First-principles data

1. löllingite-type RuAs2, at 6 GPa: DFT-PBEsol (remark: without LO-TO splitting) maximum zone-center phonon frequency (no LO-TO splitting) 320 cm⁻¹
2. cubic WIrGe2 (space group Fm-3m): DFT-PBEsol (remark: without LO-TO splitting) maximum zone-center phonon frequency (no LO-TO splitting) 210 cm⁻¹
3. trigonal TaWC (space group P3m1): PET-OMAD-S (machine-learned potential) (remark: without LO-TO splitting) maximum zone-center phonon frequency (no LO-TO splitting) 672 cm⁻¹
4. tetragonal CaBeO2 (space group I-42d): DFT-r2SCAN (remark: without LO-TO splitting) maximum zone-center phonon frequency (no LO-TO splitting) 704 cm⁻¹
5. hcp Tl: DFT-PBEsol (remark: without LO-TO splitting) maximum zone-center phonon frequency (no LO-TO splitting) 90 cm⁻¹
6. w-AlN, +2% uniaxial strain along [11-20]: DFT (LDA) (remark: without LO-TO splitting) maximum zone-center phonon frequency (no LO-TO splitting) 727 cm⁻¹ [experiment: AlN (F-43m): highest zone-centre phonon 646 cm⁻¹ (film, infrared spectroscopic ellipsometry)]
7. NaNbO3 (space group R3c): MACE-MPA-0+D3(BJ) (machine-learned potential) (remark: without LO-TO splitting) maximum zone-center phonon frequency (no LO-TO splitting) 902 cm⁻¹
8. Mg2Hg3Zn3S8 (space group P3m1): PET-OMAD-S (machine-learned potential) (remark: without LO-TO splitting) maximum zone-center phonon frequency (no LO-TO splitting) 395 cm⁻¹